| Formula | Symmetry | System | Functional | Remark | Result | experimental value |
|---|---|---|---|---|---|---|
| MgHf2Au3 | P4/mmm | at 5 GPa | hybrid DFT (HSE06) | - | volume 18 Å³/atom | - |
| Ba4NiO6 | R-3c | - | r2SCAN+U | - | energy above hull 57 meV/atom; density 6.30 g/cm³ | - |
| rhombohedral CdMgSTe | No. 160 | - | MS1 | - | volume 29 Å³/atom | - |
| orthorhombic Al2CuSc | No. 63 | - | DFT (r2SCAN) | - | electrons per atom (filled shells, Sc 3d) 1.9; band centre from the Fermi level (filled shells, Sc 3d) -2.09 eV; electrons per atom (filled shells, Cu 3d) 9.7; band centre from the Fermi level (filled shells, Cu 3d) -4.27 eV; electrons per atom (filled shells, Al 3p) 2.5; band centre from the Fermi level (filled shells, Al 3p) -3.45 eV | - |
| hexagonal Ca3Ga3PdSn2 | No. 189 | - | DFT (r2SCAN) | - | states at the Fermi level per eV per atom of its element (Ca 3d) 0.22; states at the Fermi level per eV per atom of its element (Pd 4d) 0.11; states at the Fermi level per eV per atom of its element (Ga 4s) 0.075; states at the Fermi level per eV per atom of its element (Ga 4p) 0.28; states at the Fermi level per eV per atom of its element (Sn 5s) 0.016; states at the Fermi level per eV per atom of its element (Sn 5p) 0.33 | - |
| Zn2SiO4 | I-42d | - | DFT (r2SCAN) | - | calculated band gap 3.4 eV | Zn2SiO4 (willemite, R-3): band gap = 5.4 eV |
| monoclinic Cl3O10Se2Tb5 | No. 12 | Cl interstitial migration, ion charge: -1, path: the easiest | r2SCAN on a learned potential's paths | - | migration barrier 0.73 eV | - |
| orthorhombic BrLuSe | No. 59 | - | hybrid DFT (HSE06) | - | calculated least direct gap 3.10 eV | - |
| tetragonal N2O5Zr4 | No. 108 | biaxially strained by -2% in the (110) plane | MACE-MPA-0+D3(BJ) (machine-learned potential) | - | energy relative to the unstrained cell 10.94 meV/atom; mean in-plane stress, positive in tension -7.356 GPa | - |
| monoclinic Br6K2Ru | No. 12 | neutral Br vacancy (2-fold site), 36 atoms per supercell, pure elements as reference | r2SCAN+rVV10 | doubtful: it includes the strain energy of another functional's geometry | defect formation energy 1.7 eV | - |
| tetragonal AgIn2PSe2 | No. 119 | - | r2SCAN with spin–orbit coupling | The undoped crystal's own electrons and holes change the coefficient by 10 μV/K or more up to 10¹⁹ per cm³ at 600 K and up to 10¹⁹ at 900 K, and the second set's often at heavier doping and lower temperature too. Those values, of which some even have their sign reversed, hang on the gap, and on giving electrons and holes the same relaxation time. r2SCAN usually makes a gap too narrow. HSE06 gives these bands a gap of 0.81 eV | undoped conductivity over relaxation time (300 K) 0.0020 ×10¹⁸ per Ω m s; undoped conductivity over relaxation time (600 K) 0.16 ×10¹⁸ per Ω m s; undoped conductivity over relaxation time (900 K) 0.81 ×10¹⁸ per Ω m s | - |
| orthorhombic Al3Ti2Zn | No. 65 | - | DFT (r2SCAN) | - | elastic constant (C11) 209 GPa; elastic constant (C12) 65.1 GPa; elastic constant (C13) 76.2 GPa; elastic constant (C22) 214 GPa; elastic constant (C23) 73.8 GPa; elastic constant (C33) 198 GPa | - |
| monoclinic Gd3LaS6 | No. 11 | - | DFT (r2SCAN) | - | energy of formation -2.4 eV/atom | - |
| rhombohedral Hf2MgPt4Zn | No. 166 | +2.4% axial strain in the [0001] direction | MACE-MPA-0 (machine-learned potential) | - | volume 17 Å³/atom | - |
| orthorhombic AlIn2Sb3 | No. 44 | - | DFT (PBEsol) | - | lowest optical phonon at the zone centre (negative if imaginary) 40.37 cm⁻¹; mean lattice thermal conductivity at 300 K 10.82 W/(m K); mean lattice thermal conductivity at 300 K with a single isotope of each element 10.88 W/(m K) | - |
| orthorhombic RuS4Ta | No. 38 | - | r2SCAN+rVV10 | - | interband ε2 (3 eV) 7.3; interband ε2 (5 eV) 9.2 | - |
| monoclinic AuSbSe | No. 15 | - | r2SCAN+rVV10 | - | bulk modulus 41 GPa | - |
| cubic Co3Fe | No. 225 | - | r2SCAN with spin–orbit coupling | - | orbital moments (spins along a, Fe) 0.044 μB | - |
| GdAlO3 | Pm-3m | - | hybrid DFT (HSE06) | - | calculated least direct gap 4.52 eV | GdAlO3 (Pnma): optical gap = 7.08 eV (host exciton energy) |
| orthorhombic F5Fe4O3 | No. 63 | - | r2SCAN+U | - | vibrational free energy (50 K) 58 meV/atom; vibrational free energy (100 K) 57 meV/atom; vibrational free energy (200 K) 47 meV/atom; vibrational free energy (298 K) 30 meV/atom; vibrational free energy (600 K) -62 meV/atom; vibrational free energy (1000 K) -240 meV/atom | - |
| triclinic CdH12Hg7 | No. 2 | - | DFT (r2SCAN) | - | field gradient Vzz (Cd) -3.69 ×10²¹ V/m²; field gradient's asymmetry (Cd) 0.96 | - |
| Ti3Mo2Cu | P4/mmm | - | optPBE-vdW | - | energy of formation -0.1 eV/atom | - |
| orthorhombic As4CaP2Sr5 | No. 38 | - | r2SCAN+rVV10 | - | calculated band gap 0.4 eV | - |
| BaSrSn | Pnma | (100) surface, ending in Ba over Sr, from the bulk band edges | DFT (r2SCAN) | - | surface electron affinity 1.7 eV | - |